Reported measurements

In the laboratory, CaNiH3 (Pm-3m, 5 atoms per cell, diffraction) shows a volume of the conventional unit cell of 44.78 Å³.